Computed values

r2SCAN+rVV10 predicts that Y8GeP3Te4 (space group R-3m) has an electric field gradient V$_{zz}$ at Ge of 0.78 ×10²¹ V/m², an asymmetry parameter η of the Ge EFG tensor of 0.00, a Ge NQCC (absolute value) of 3.69 MHz, a highest Ge NQR frequency of 0.616 MHz, an electric field gradient V$_{zz}$ at P of -0.44 ×10²¹ V/m² and an asymmetry parameter η of the P EFG tensor of 0.64.
HSE06+BSE gives paraelectric barium monoaluminate (-1.2% uniaxial strain along [0001]) a refractive index n at 589 nm with electron-hole interaction of 1.793. As measured, unstrained BaAl2O4 (P63) has a refractive index of 1.683 (at 589 nm).
DFT-r2SCAN gives rhombohedral Mg$_3$Rh$_4$Ga (space group R$\bar{3}$m) a C$_{11}$ of 254 GPa, a C$_{12}$ of 99.5 GPa, a C$_{13}$ of 89.7 GPa, a C$_{33}$ of 266 GPa, a C$_{44}$ of 70.3 GPa and a C$_{14}$ of -8.7 GPa.
DFT-r2SCAN gives hexagonal Y$_3$WAl$_3$Ge$_2$ (space group P$\bar{6}$2m) an Y 4d electron count per atom (filled states) of 2.1, a centre of gravity of the occupied Y 4d states with respect to the Fermi energy of -2.44 eV, a W 5d electron count per atom (filled states) of 5.2, a centre of gravity of the occupied W 5d states with respect to the Fermi energy of -1.78 eV, an Al 3p electron count per atom (filled states) of 2.1 and a centre of gravity of the occupied Al 3p states with respect to the Fermi energy of -3.23 eV.
r2SCAN+rVV10 gives triclinic TlSeS$_2$ (space group P1) an average Tl Bader charge of 0.61 e, an average Se Bader charge of -0.07 e and an average S Bader charge of -0.27 e.
GFN1-xTB (tight binding) predicts that TiRh7 (space group Fm-3m) has an aggregate compressional wave velocity V$_P$ of 5.335 km/s, a S-wave velocity of the polycrystalline material of 3.042 km/s and a θ$_D$^el of 415.9 K.
HSE06 + SOC gives monoclinic BiGeTe$_3$ (space group C2/m) an undoped thermopower at 300 K with ∇T along the direction of best electrical conduction of -82 μV K⁻¹, an undoped thermopower at 600 K with ∇T along the direction of best electrical conduction of -112 μV K⁻¹, an undoped thermopower at 900 K with ∇T along the direction of best electrical conduction of -115 μV K⁻¹, an undoped Seebeck coefficient along the second-best conducting direction at 300 K of 186 μV K⁻¹, an undoped Seebeck coefficient along the second-best conducting direction at 600 K of 191 μV K⁻¹ and an undoped Seebeck coefficient along the second-best conducting direction at 900 K of 185 μV K⁻¹.
DFT-HSE06 predicts that the Fe interstitial ($\mathrm{Fe_{i}}$) in non-crystalline Zr–O (33.3 at.% Zr and 66.7 at.% O) (mean over sites) (remark: this method failed its lab check; a learned potential made the glass) has an effective correlation energy U for charge state +3 of 1.44 eV, an effective correlation energy U for charge state +2 of 1.70 eV and an effective correlation energy U for charge state +1 of 0.86 eV.
DFT-PBEsol predicts that tetragonal GdCo$_2$B$_2$ (space group I4/mmm) has a current-weighted average electron MFP ⟨ℓ⟩ at 300 K of 11 nm and a current spin polarization (majority spin positive) of 6 %.
DFT-HSE06 predicts that orthorhombic BaSnS$_3$ (space group Cmcm) has a calculated min. direct gap of 0.920 eV and a hole conductivity effective mass (directional harmonic mean) of 0.643 m_0.
r2SCAN+U+rVV10 predicts that rhombohedral MnPaBr$_6$ (space group R$\bar{3}$) has an energy above the convex hull of 36 meV per atom, a ρ of 5.13 g/cm³ and a formation energy per atom including spin-orbit coupling of -1.486 eV atom⁻¹.
DFT-r2SCAN gives triclinic Na$_2$Cu$_3$Ge$_4$O$_{12}$ (space group P$\bar{1}$) (at 600 K) a wavenumber below which modes carry 50% of the heat in a polycrystal with 100 nm grains of 60 cm⁻¹ and a wavenumber below which modes carry 90% of the heat in a polycrystal with 100 nm grains of 267 cm⁻¹.
DFT-PBEsol predicts that V3Mo (space group C2/m) has a cell volume per atom of 13.5 Å³ per atom.
DFT-r2SCAN gives monoclinic Hf$_2$Bi (space group C2/m) a CIELAB lightness of 78, a CIELAB a* of 1, a color parameter b* of 3 and a CIELAB chroma C* of 3.
PBE+D3 predicts that rock-salt chromium mononitride (space group Fm$\bar{3}$m) has a Cr spin moment of 1.99 μ_B. When it is measured, the ordered moment is 2.4 μB (for Cr, in the orthorhombic phase below the Néel point, by neutron diffraction).
DFT-r2SCAN gives stannite Cu$_2$HgSnSe$_4$ (+0.5% uniaxial strain along [110]) an a-axis lattice constant of 5.879 Å, a lattice parameter c of 11.44 Å, a ρ of 6.400 g/cm³, a mean nearest-neighbour distance of 2.474 Å, a shortest Hg–neighbor distance in the first coordination shell of 2.687 Å and a maximum first-shell bond length around mercury of 2.687 Å. In the lab, unstrained Cu2HgSnSe4 (tetragonal, I-42m) shows a = 5.814 Å and a density of 6.47 g/cm³.
r2SCAN+rVV10 predicts that an orthorhombic MoPt$_2$(110) slab (space group Immm) has a workfunction of 5.33 eV.
HSE12 predicts that a monoclinic CoAuCu$_4$Sn$_6$(100) slab (space group C2/m) (6.2 Å film) (remark: doubtful: it includes the strain energy of another functional's geometry) has a γ$_{surf}$ of 0.97 J/m^2.
DFT-r2SCAN gives orthorhombic Ag$_2$PO$_4$ (space group Fddd) a ρ of 5.75 g/cm³.
DFT (LDA) gives WRu2Co (space group Pmm2) (on the lattice of NbRu2Co) a D(E) averaged from about 0.2 eV below to about 0.2 eV above E$_F$ of 0.881 states/eV per atom.
DFT-r2SCAN gives Y4Al2O (space group I4/mmm) a ρ of 4.19 g/cm³, an energy relative to the most stable decomposition products of 81 meV per atom, a cohesive energy of the solid of 4.91 eV atom⁻¹ and a N(E$_F$) of 0.33 per eV per atom.
r2SCAN+rVV10 shifted to the HSE06 gap gives TlReOCl4 (space group C2/m) an index of refraction along b at a wavelength of 589 nm of 0.79, a n (λ = 589 nm, E nearly ⊥ bc) of 2.30 and a refractive index n for 589 nm light polarised at 5° to the c axis of 2.72.
DFT-r2SCAN predicts that a tetragonal Ir$_2$TaO$_6$(110) slab (space group P4$_2$/mnm) has a γ$_{surf}$ of 1.49 J/m^2.
r2SCAN+rVV10 gives monoclinic KCuScCl$_6$ (space group C2) a VB effective density of states at 300 K of 7.4e+20 cm^-3, a separation of the two highest valence bands in the VBM spin channel of 0.26 eV and an energy separation between the spin-up and spin-down valence-band maxima of 0.09 eV.
r2SCAN+rVV10 gives monoclinic BiHg$_4$S$_2$Cl$_5$ (space group P2$_1$) a shear modulus of 9.0 GPa, an E-modulus of 24.0 GPa, a Poisson coefficient of 0.34, a ρ of 6.18 g/cm³, a bulk modulus under hydrostatic loading of 23.9 GPa and a universal anisotropy index A^U of 0.16.
DFT-r2SCAN predicts that trigonal Nb$_2$WSi$_3$C$_6$ (space group P3m1) (+1% uniaxial strain along [1-100]) has a cell volume per atom of 12.1 Å³ per atom.
r2SCAN+rVV10 predicts that tetragonal MgMnGa$_4$Se$_8$ (space group P$\bar{4}$) has an electric field gradient V$_{zz}$ at Mg of 0.36 ×10²¹ V/m², an asymmetry parameter η of the Mg EFG tensor of 0.00, a Mg NQCC (absolute value) of 1.72 MHz, a highest Mg NQR frequency of 0.516 MHz, an electric field gradient V$_{zz}$ at Mn of 1.37 ×10²¹ V/m² and an asymmetry parameter η of the Mn EFG tensor of 0.01.
r2SCAN with HSE06 band edges gives a C-for-N substitution (CN) in monoclinic GaAl$_3$N$_4$ (space group Pm) (site 1a at 0.39 0 1.0, in the growth that favours it most) a defect formation energy at the valence band maximum (q = 0) of 3.49 eV and a defect formation energy at the valence band maximum (q = -1) of 5.15 eV.
DFT-r2SCAN gives rhombohedral SrPdAuZn (space group R3m) an ε$_2$ at 3 eV excluding the intraband (Drude) term of 7.2 and an ε$_2$ at 5 eV excluding the intraband (Drude) term of 3.5.
DFT-r2SCAN predicts that orthorhombic LuPtAl (space group Pnma) has a C$_{44}$ of 74.7 GPa, a C$_{55}$ of 21.1 GPa and a C$_{66}$ of 46.4 GPa.
DFT-r2SCAN gives Gd2Co7 (space group R-3m) a Fermi-level DOS projected onto Gd 5d orbitals (per eV per Gd atom) of 0.39, a Fermi-level DOS projected onto Gd 4f orbitals (per eV per Gd atom) of 0.020 and a Fermi-level DOS projected onto Co 3d orbitals (per eV per Co atom) of 1.02.
r2SCAN+U predicts that trigonal Ga$_4$V$_2$O$_9$ (space group P$\bar{3}$c1) has a specific heat (300 K) of 0.545 J/(g K).